| Formula | Space group | System | Method | Remark | Result | measured |
|---|---|---|---|---|---|---|
| cubic Bi3ScO6 | Ia-3 | - | r²SCAN | - | E_form -1.8 eV/atom | - |
| monolayer ZrS2 on Ti2CCl2 | - | - | r2SCAN+rVV10 with HSE06 band edges | this method failed a lab check: a barrier's change between two contacts, against spectra | n-type barrier height 0.254 eV; p-type barrier height 1.73 eV | - |
| Ba2MgS2Br2 | I4/mmm | +1% biaxial strain in the (100) plane | PBEsol | - | static k value 15 | - |
| monoclinic Ga4TiO8 | C2/m | - | r²SCAN | - | second-order elastic constant C46 -8.6 GPa | - |
| monoclinic TaTi2Sn2Se10 | C2/m | sheet, 1 monolayer | r2SCAN+D3(BJ)-ATM | - | cleavage energy E_cl 0.3 J/m2 | - |
| rhombohedral SnZrF6 | R-3 | - | r2SCAN+D3(BJ) | - | volume 21 A^3/atom | SnZrF6 (P2/c): volume = 13.83 Å³/atom (295 K, diffraction) |
| Na2CrZrSe4 | P2/m | - | r²SCAN | - | calculated energy band gap 0.0 eV | - |
| tetragonal Y5Cu2Te | I4/mcm | - | r²SCAN | - | average QTAIM atomic volume of Y 19.7 Å^3; average QTAIM atomic volume of Cu 30.5 Å^3; average QTAIM atomic volume of Te 40.9 Å^3 | - |
| Bi2O2Se(103) on top of PtP2(110) | - | - | r2SCAN+rVV10 | - | ideal work of separation (W_sep) 1.09 J/m2; shortest interatomic distance across the interface 1.58 Å; interface dipole -0.975 eV | - |
| trigonal CsInSnCl6 | P312 | - | r2SCAN+rVV10 shifted to the HSE06 gap | - | absorption threshold for vertical transitions at α = 1 μm⁻¹ 4.04 eV; calculated excess of the optical onset over the energy gap 0.25 eV; absorption threshold for vertical transitions at α = 10 μm⁻¹ 4.86 eV; direct absorption coefficient at 589 nm 0.00 per μm; limiting efficiency of a 0.5-micrometre-thick solar cell based on the direct absorption spectrum 0.0 % | - |
| CuZr metallic glass (atomic ratio Cu:Zr = 58.6:41.4) | - | - | r²SCAN | a learned potential made the glass | specific heat capacity in the harmonic approximation at 500 K 0.327 J/(g K); specific heat capacity in the harmonic approximation at 600 K 0.329 J/(g K) | - |
| hexagonal Sc6PdGe2 | P-62m | - | r²SCAN | - | absorption cross section per unit volume of a small sphere in water from 400 to 700 nm 17 μm²/μm³; absorption cross section per unit volume of a small sphere in water from 700 to 1350 nm 6.8 μm²/μm³ | - |